## K$_{3}$AgF$_{7}$ (#8)
r²SCAN results
effective mass of holes in the b direction: 25 m0
m$_{h}$* (9° from a): 38 m0

## spinel ZnCo$_{2}$S$_{4}$, absolute temperature 600 K
r²SCAN results
phonon thermal conductivity: 12 W/m·K
lattice contribution to thermal conductivity in the isotopically pure limit: 13 W/m·K
κ$_{L}$ at 100 nm grain size: 7.0 W/m·K
lattice thermal diffusivity: 4.9 mm²/s
isochoric volumetric heat capacity: 2.53 MJ/(m³ K)
anharmonic linewidth/frequency (heat-capacity-weighted, %): 1.1

## BaCu2Se2 (Fddd)
HSE06 results
theoretical smallest direct band-gap energy E$_{g}$,dir: 1.60 eV
theoretical band-gap energy (incl. SOC): 1.58 eV
experiment: BaCu2Se2 (Pnma): band gap 1.63 eV (diffuse reflectance)

## CH$_{6}$N$_{8}$O$_{5}$ (#11)
r²SCAN+SOC results
valence-band spin splitting Δ$_{v}$: 0.00 meV
α (VB spin splitting): 0.00 eV Å
conduction-electron spin splitting: 0.00 meV
spin-splitting coefficient α for conduction electrons: 0.00 eV Å

## columbite-type MgV2O6 (Pbcn), N on O's site, site 8d at 0.25 0.36 0.4
HSE06 results
remark: further charges may be stable
triple donor level (3+/2+) above E$_{v}$: 1.30 eV
triple donor level (3+/2+) below E$_{c}$: 2.26 eV
double donor level (2+/1+) above E$_{v}$: 1.52 eV
transition level (1+/1-) above E$_{v}$: 2.02 eV
transition level (1+/1-) below E$_{c}$: 1.54 eV

## KNdTe4 (P4/nbm)
HSE06 results
remark: 4f levels left out
theoretical smallest direct band-gap energy E$_{g}$,dir: 1.57 eV
theoretical band-gap energy (incl. SOC): 0.72 eV
theoretical smallest direct gap including spin–orbit coupling (SOC): 1.50 eV

## sphalerite (ZnS)
r²SCAN results
effective longitudinal optical phonon frequency: 42 meV

## InIBr$_{2}$ (#2)
r²SCAN+rVV10 shifted to the HSE06 gap results
E$_{onset}$ (direct absorption, α = 1/μm): 3.26 eV
theoretical blueshift of the absorption onset from the bandgap: 0.38 eV
E$_{onset}$ (direct absorption, α = 10/μm): 3.64 eV
optical absorption coefficient for vertical transitions at a wavelength of 589 nm: 0.00 per μm
limiting efficiency of a 0.5-micrometre-thick solar cell based on the direct absorption spectrum: 2.3 %

## Ba$_{2}$GdMoO$_{6}$ (#12)
r²SCAN+U results
n-type DOS effective mass: 1.8 m0
effective density of states for electrons at T = 300 K: 6.2e+19 cm^-3
splitting between the lowest CB and the next like-spin CB: 0.22 eV
hole eff. mass: 4.3 m0
valence-band density-of-states effective mass: 7.8 m0
hole effective density of states (Nv) at 300 K: 5.4e+20 cm^-3

## Y$_{5}$RhIr$_{4}$ (#123)
r²SCAN results
minimum yttrium–iridium bond distance d$_{min}$: 2.94 Å
minimum yttrium–rhodium bond distance d$_{min}$: 2.96 Å

## hexagonal Gd$_{2}$O$_{2}$S
r²SCAN results
lowest zone-centre optic mode frequency (negative when imaginary): 104.7 cm^-1

## Fe$_{7}$Co (#139), Co and Fe on each other's sites, charge: 0
r²SCAN results
swap energy ΔE$_{swap}$ for two nearby atoms: -0.06 eV

## CuAlBr$_{2}$Cl$_{2}$ (#5)
r²SCAN+rVV10 results
n-type DOS effective mass: 0.38 m0
effective density of states for electrons at T = 300 K: 5.9e+18 cm^-3
splitting between the lowest and second-lowest conduction bands: 1.19 eV
hole eff. mass: 10 m0
valence-band density-of-states effective mass: 12 m0
hole effective density of states (Nv) at 300 K: 1e+21 cm^-3

## Rb$_{2}$HfCl$_{4}$Br$_{2}$ (#139)
r²SCAN results
V/N: 31.2 A^3/atom

## CsNdMnS$_{3}$ (#63), (010) surface plane
r²SCAN+rVV10 results
remark: 4f levels left out
surface ionization potential: 2.94 eV

## KCuGaF6 (P21/c)
r²SCAN shifted to the HSE06 gap results
E$_{onset}$ (direct absorption, α = 1/μm): 5.00 eV
theoretical blueshift of the absorption onset from the bandgap: 0.06 eV
E$_{onset}$ (direct absorption, α = 10/μm): 6.25 eV
optical absorption coefficient for vertical transitions at a wavelength of 589 nm: 0.00 per μm
limiting efficiency of a 0.5-micrometre-thick solar cell based on the direct absorption spectrum: 0.0 %